{"formula": "intermetallic U2Hf", "sg": "P6/mmm, no. 191", "xc": "r2SCAN", "remark": "the magnetic order is undecided", "maximum local magnetic moment [μ_B]": 0.93, "absolute DOS spin polarization at E_F [%]": 9}
{"formula": "sodium iron oxide (NaFe3O5)", "sg": "C2/m, no. 12", "xc": "r2SCAN", "mean atomic volume [Å³/atom]": 10.8}
{"formula": "ordered Zr0.5Ti0.5O2", "sg": "Pca2_1, no. 29", "lab value": "ZrTiO4 (alloy, Pbcn): formation enthalpy -2024 kJ/mol (298 K, oxide-melt solution calorimetry)", "xc": "LDA", "formation enthalpy [eV/atom]": -3.61}
{"formula": "sodium bismuth aluminum oxide (NaBiAl2O6)", "sg": "R3, no. 146", "xc": "r2SCAN", "mean atomic volume [Å³/atom]": 10.6}
{"formula": "magnesium iodate", "sg": "P-3, no. 147", "xc": "HSE06+D3", "calculated energy band gap [eV]": 4.87}
{"formula": "δ-GaSe", "sg": "P63mc", "case": "sheet, 2 layers", "lab value": "GaSe (P63mc): band gap 2.3 eV (film, 3 layers, 77 K, scanning tunnelling spectroscopy)", "xc": "LDA", "calculated energy band gap [eV]": 1.40}
{"formula": "manganese tungstate", "sg": "F-43m, no. 216", "lab value": "MnWO4 (monoclinic, P2/c): density 7.2 g/cm³ (298 K)", "xc": "PBE", "mass density [g cm⁻³]": 3.03, "cohesion energy [eV/atom]": 6.10}
{"formula": "CdCl2-type CdBr2", "sg": "R-3m", "case": "at 2 GPa", "lab value": "CdBr2 (R-3m) at ambient pressure: band gap 4.5 eV", "xc": "HSE06@PBE", "calculated smallest valence-to-conduction band gap at the same k-point [eV]": 3.978}
{"formula": "intermetallic Li2Ce2MgIr2", "sg": "Cmmm, no. 65", "xc": "r2SCAN", "mass density [g cm⁻³]": 7.37, "cohesion energy [eV/atom]": 4.28, "total density of states (TDOS) at E_F [per eV per atom]": 0.81}
{"formula": "lanthanum aluminum chloride (La4AlCl3)", "sg": "Pm-3m, no. 221", "xc": "r²SCAN+rVV10", "mass density [g cm⁻³]": 5.35, "decomposition energy (negative if stable) [meV atom⁻¹]": 36, "cohesion energy [eV/atom]": 4.63, "total density of states (TDOS) at E_F [per eV per atom]": 0.67}
{"formula": "antifluorite lithium telluride", "sg": "Fm-3m, no. 225", "xc": "PET-MAD-S 1.6 (machine-learned potential)", "Tr(κ_L)/3 at 300 K [W m⁻¹ K⁻¹]": 8.733, "directionally averaged lattice thermal conductivity at 300 K without isotope scattering [W m⁻¹ K⁻¹]": 9.509}
{"formula": "Ag3Al2Te4I", "sg": "P1, no. 1", "xc": "r²SCANh", "calculated minimum direct band gap [eV]": 2.22, "mass density [g cm⁻³]": 5.31, "decomposition energy (negative if stable) [meV atom⁻¹]": 23}
{"formula": "silver mercury fluoride (AgHgF4)", "sg": "I4/mcm, no. 140", "xc": "r2SCAN", "mass density [g cm⁻³]": 7.58, "decomposition energy (negative if stable) [meV atom⁻¹]": -6, "cohesion energy [eV/atom]": 2.62}
{"formula": "Sr2PbSnO6", "sg": "Fm-3m", "xc": "PBEsol", "remark": "doubtful: it includes the strain energy of another functional's geometry", "formation enthalpy [eV/atom]": -1.97}
{"formula": "B32 LiCd", "xc": "PBEsol", "remark": "doubtful", "EPC constant λ": 0.382}
{"formula": "intermetallic Cs5AgBi2", "sg": "P6_3/mmc, no. 194", "case": "no spin", "xc": "PBE", "mass density [g cm⁻³]": 4.51, "cohesion energy [eV/atom]": 1.74, "total density of states (TDOS) at E_F [per eV per atom]": 0.03}
{"formula": "cesium platinide", "sg": "P6_3/mmc, no. 194", "xc": "r²SCAN+rVV10", "G [GPa]": 9, "Young's modulus (Y) [GPa]": 23}
{"formula": "lead tin selenide (PbSnSe2)", "sg": "R-3m, no. 166", "xc": "PBE", "calculated energy band gap [eV]": 0.00}
{"formula": "intermetallic RbYHg4", "sg": "P6/mmm, no. 191", "xc": "r2SCAN", "ρ(300 K) for 8 nm × 8 nm wire from r2SCAN [μΩ-cm]": 73.3}
{"formula": "Li7CBr3", "sg": "P6/mmm, no. 191", "xc": "r²SCAN+rVV10", "net spin moment [μB per atom]": 0.00}
{"formula": "Rb2ReI2Cl4", "sg": "I4/m, no. 87", "xc": "r²SCAN+rVV10", "formation enthalpy [eV/atom]": -1.37}
{"formula": "intermetallic TiTaMo2", "sg": "P4mm, no. 99", "xc": "MACE-MPA-0 (machine-learned potential)", "wavenumber of the lowest-lying optical phonon at the Brillouin zone centre (negative if imaginary) [cm^-1]": 117.4}
{"formula": "scandium gallium aluminum oxide (Sc3Ga3Al2O12)", "sg": "Ia-3d, no. 230", "xc": "HSE06", "calculated minimum direct band gap [eV]": 5.79}
{"formula": "indium gallium aluminum nitride (InGaAlN3)", "sg": "P3m1, no. 156", "case": "-1.6% biaxial strain in the (0001) plane", "xc": "PBEsol", "incompressibility [GPa]": 186}